Calculated properties

- Y2CoO5 (space group #62): r²SCAN+U maximum ρλ over the transport axes 642 ×10⁻¹⁶ Ω m², transport spin polarization Pt 100 %
- Zr3TiSe8 (space group #215): r²SCAN-L E_f -1.1 eV/atom
- NaReF6 (space group #225), W_Re, 1 of 4 replaced: optB88-vdW (remark: doubtful: it includes the strain energy of another functional's geometry) energy of substitution -2.9 eV
- Cd3ZnO4 (space group #215): r²SCAN with spin–orbit coupling (remark: The undoped crystal's own electrons and holes change the coefficient by 10 μV/K or more up to 10¹⁹ per cm³ at 300 K, up to 10²⁰ at 600 K and up to 10²⁰ at 900 K, and the second set's often at heavier doping and lower temperature too. Those values, of which some even have their sign reversed, hang on the gap, and on giving electrons and holes the same relaxation time. r2SCAN usually makes a gap too narrow. HSE06 gives these bands a gap of 1.21 eV) Seebeck coefficient S of the undoped material at 300 K -235 uV/K, Seebeck coefficient S of the undoped material at 600 K -125 uV/K, Seebeck coefficient S of the undoped material at 900 K -97 uV/K
- Cs3K2InCl6 (space group #12): r²SCAN+rVV10 VB1–VB2 splitting 1.62 eV
- AgCuS (space group #62): hybrid DFT (HSE06) calculated minimum direct energy gap 1.22 eV, calculated electronic band gap Eg with SOC included 1.22 eV; vs expt.: AgCuS (room-temperature orthorhombic (beta), Cmc21): band gap 1.25 eV (powder, 300 K, diffuse reflectance), band gap 0.9 eV (optical diffuse reflectance)
- ScCu4Ga (space group F-43m): DFT (r2SCAN) G 63.7 GPa, Young's modulus of elasticity 165 GPa, Poisson's ratio 0.29, calculated density 7.52 g cm⁻³, bulk modulus −V(∂P/∂V) 134 GPa, elastic anisotropy (universal index) 0.24
- ScBi3Se6 (space group #160): r²SCAN0 calculated band-gap energy 2.0 eV